{"formula": "C18H28CoN6O12", "sg": "P-1", "xc": "r2SCAN+rVV10", "Bader partial charge averaged over N sites [e]": -1.32, "Bader partial charge averaged over H sites [e]": 0.22, "Bader partial charge averaged over Co sites [e]": 1.42, "Bader partial charge averaged over C sites [e]": 0.85, "Bader partial charge averaged over O sites [e]": -1.25}
{"formula": "B20 CoSi", "case": "+3% biaxial strain in the (110) plane, other dimensions held", "xc": "DFT-r2SCAN", "total energy per atom referenced to zero strain [meV/atom]": 30.89, "mean in-plane stress σ∥ (positive = tensile) [GPa]": 14.67}
{"formula": "MoSc2C2", "sg": "C2/c", "xc": "DFT-HSE06", "D(E) averaged from about 0.2 eV below to about 0.2 eV above EF [states/eV per atom]": 0.366}
{"formula": "Ir3Te8", "sg": "R-3", "case": "Se substituting for Te (4-fold site), 1 in 32", "xc": "DFT-r2SCAN", "unit cell dimension a [Å]": 9.217, "unit cell dimension c [Å]": 11.11, "doped-site bond distance d_avg, averaged over the 4 nearest neighbours [Å]": 2.717, "relative change in mean atomic volume [%]": -0.751}
{"formula": "AlSr3Na3As4", "sg": "P6_3mc", "xc": "r2SCAN+rVV10", "m*_DOS (electrons) [m0]": 0.24, "conduction band effective density of states Nc at 300 K [cm^-3]": 3e+18, "energy offset of the second conduction band from the first [eV]": 0.72, "mh* [m0]": 0.61, "valence band DOS mass [m0]": 0.75, "effective density of states at the valence band edge at 300 K [cm^-3]": 1.6e+19}
{"formula": "Mg3SeS2", "sg": "P-3m1", "xc": "DFT-r2SCAN", "ion-clamped dielectric constant (r²SCAN)": 5.19}
{"formula": "karrooite (Ti2MgO5)", "case": "at 300 K", "xc": "DFT-r2SCAN", "lattice thermal conductivity (kL) [W/m·K]": 9.8, "κ_lat without phonon-isotope scattering [W/m·K]": 9.9, "lattice thermal conductivity κL for 100 nm grains [W/m·K]": 5.8, "phononic thermal diffusivity [mm²/s]": 3.7, "volumetric heat capacity at constant volume [MJ/(m³ K)]": 2.67, "specific-heat-weighted anharmonic phonon linewidth in percent of frequency": 2.9}
{"formula": "Pt6Ge3Si(010) surface", "sg": "Amm2", "case": "5.2 Å film", "xc": "DFT-r2SCAN", "average nearest-neighbor distance [Å]": 2.461, "separation of the film's two opposite outermost atomic planes [Å]": 3.407, "minimum interatomic distance [Å]": 2.329}
{"formula": "C12H12Br2CdN4O6", "sg": "Fdd2", "xc": "r2SCAN+rVV10", "formation energy relative to the convex hull [meV/atom]": 473, "cohesive energy (E_coh) [eV per atom]": 4.53, "crystallographic density Dx [g/cm³]": 2.25}
{"formula": "AlNiZr2", "sg": "P2_1/m", "xc": "DFT-r2SCAN", "EFG tensor eigenvalue Vzz for Ni [×10²¹ V/m²]": -2.20, "EFG asymmetry parameter η at the Ni site": 0.75, "modulus of the nickel nuclear quadrupole coupling e²Qq/h [MHz]": 8.60, "highest NQR transition frequency for Ni [MHz]": 4.68, "EFG tensor eigenvalue Vzz for Al [×10²¹ V/m²]": -2.07, "EFG asymmetry parameter η at the Al site": 0.29}
{"formula": "Cs2Pu3O8(SeO3)2", "sg": "P-1", "xc": "r2SCAN+U", "magnitude of the Pu spin magnetic moment with spin-orbit coupling [μ_B]": 1.56, "total spin magnetic moment with spin-orbit coupling [μB per formula unit]": 5.62}
{"formula": "Ru4CoSc5", "sg": "P4/mmm", "xc": "DFT-r2SCAN", "total magnetic moment per atom [Bohr magnetons per atom]": 0.0}
{"formula": "Y3SnSe2", "sg": "C2/c", "xc": "DFT-HSE06", "theoretical bandgap [eV]": 0.0}
{"formula": "Sn2In3IrLa3", "sg": "P-62m", "xc": "DFT-r2SCAN", "enthalpy of formation [eV per atom]": -0.8}
{"formula": "Ni2CaGeSi", "sg": "P4/nmm", "xc": "HISS", "theoretical bandgap [eV]": 0.0}
{"formula": "CdPd2Sc", "sg": "Fm-3m", "xc": "DFT-r2SCAN", "Sc 3d projected DOS at the Fermi level (states/eV per Sc atom)": 0.82, "Pd 4d projected DOS at the Fermi level (states/eV per Pd atom)": 0.19, "Cd 4d projected DOS at the Fermi level (states/eV per Cd atom)": 0.009}
{"formula": "Ga5Ni4La2", "sg": "Fmmm", "xc": "DFT-r2SCAN", "ε″ (interband, 0.5 eV)": 78, "ε″ (interband, 0.75 eV)": 43, "ε″ (interband, 1 eV)": 26, "ε″ (interband, 1.25 eV)": 21, "ε″ (interband, 1.5 eV)": 19, "ε″ (interband, 2 eV)": 17}
{"formula": "Sc2Se3", "sg": "R-3c", "xc": "DFT-HSE06", "theoretical direct band gap [eV]": 2.13, "theoretical band gap with SOC [eV]": 1.88, "theoretical smallest same-k valence-to-conduction gap with SOC [eV]": 2.00, "measured": "Sc2Se3 (Fddd): band gap 2.13 eV"}
{"formula": "MnIr (110)/Nb (100)", "xc": "r2SCAN+rVV10", "interface separation energy [J/m2]": 4.66, "minimum distance across the interface d_min [Å]": 2.39, "contact potential difference Φ(MnIr) − Φ(Nb) [eV]": 1.23}
{"formula": "BaAgNiF6", "sg": "C2", "xc": "GW (G0W0@r2SCAN)", "Z factor at the valence band edge": 0.53, "QP renormalization factor Z_CBM": 0.65}
{"formula": "SnS2 (0001)/Bi2Ti4O11 (20-1) heterostructure", "xc": "r2SCAN+rVV10 with HSE06 band edges", "band offset VBM(SnS2) − VBM(Bi2Ti4O11) [eV]": -0.495, "band offset CBM(SnS2) − CBM(Bi2Ti4O11) [eV]": -1.77}
{"formula": "CuLaCa2Se4", "sg": "Cmcm", "xc": "r2SCAN+rVV10", "formation energy relative to the convex hull [meV/atom]": 37, "cohesive energy (E_coh) [eV per atom]": 4.86, "crystallographic density Dx [g/cm³]": 5.06}
{"formula": "Gd2WO6", "sg": "P212121", "case": "at 600 K", "xc": "DFT-r2SCAN", "cubic anharmonic force as a percentage of the harmonic force at classical thermal displacements": 21, "four-phonon scattering as a percentage of all scattering of heat-carrying phonons": 8, "off-diagonal contribution to lattice thermal conductivity in percent": 32}
{"formula": "CoMn(100) surface", "sg": "Pmma", "case": "11.6 Å film", "xc": "MEAM (force field)", "surface formation energy [J/m2]": 1.6}
{"formula": "Re3V2Ti", "sg": "P4/mmm", "xc": "DFT-r2SCAN", "wavelength of the reflectance dip [nm]": 390, "R at the reflectance dip [%]": 51}
{"formula": "HgMgTe2", "sg": "P-4m2", "case": "hole carriers", "xc": "r2SCAN + spin-orbit coupling", "remark": "The undoped crystal's own electrons and holes change the coefficient by 10 μV/K or more up to 10¹⁸ per cm³ at 900 K, and the second set's often at heavier doping and lower temperature too. Those values hang on the gap, and on giving electrons and holes the same relaxation time. r2SCAN usually makes a gap too narrow. HSE06 gives these bands a gap of 1.13 eV", "Seebeck coefficient at 900 K and a carrier concentration of 1e+18 cm⁻³ [μV/K]": 527, "Seebeck coefficient at 900 K and a carrier concentration of 1e+19 cm⁻³ [μV/K]": 450, "Seebeck coefficient at 900 K and a carrier concentration of 1e+20 cm⁻³ [μV/K]": 260, "Seebeck coefficient at 900 K and a carrier concentration of 1e+21 cm⁻³ [μV/K]": 109}
{"formula": "IrSrCl6", "sg": "C2/c", "xc": "r2SCAN+rVV10", "remark": "without LO-TO splitting", "highest Γ-point phonon frequency [1/cm]": 356}
{"formula": "RhYS", "sg": "F-43m", "xc": "SevenNet-0 (machine-learned potential)", "remark": "without LO-TO splitting", "highest Γ-point phonon frequency [1/cm]": 172}
{"formula": "C15H19CoO", "sg": "P-1", "xc": "r2SCAN+rVV10", "dNN(H–C) [Å]": 1.08, "dNN(C–O) [Å]": 1.23, "dNN(C–C) [Å]": 1.42, "dNN(Co–C) [Å]": 1.95}
{"formula": "InAg2La6", "sg": "Immm", "xc": "DFT-r2SCAN", "In 5s orbital occupancy per atom": 1.2, "band center ε_5s − EF of occupied In states [eV]": -5.40, "In 5p orbital occupancy per atom": 2.2, "band center ε_5p − EF of occupied In states [eV]": -1.40}
{"formula": "C18H10O4", "sg": "P-1", "xc": "rVV10", "volume [Å3/atom]": 10, "measured": "volume 10.14 Å³/atom (173 K, diffraction)"}
{"formula": "amorphous Si2N2O", "case": "interstitial C, mean over sites", "xc": "DFT-r2SCAN", "remark": "the same calculation in HSE06 failed its lab check in oxides; a learned potential made the glass", "(+/2+) defect level above the top of the valence band [eV]": 0.73, "(0/+) defect level above the top of the valence band [eV]": 0.38, "(-/0) defect level above the top of the valence band [eV]": 2.16, "(2-/-) defect level above the top of the valence band [eV]": 2.58, "(0/2+) defect level above the top of the valence band [eV]": 0.55, "(2-/0) defect level above the top of the valence band [eV]": 2.37}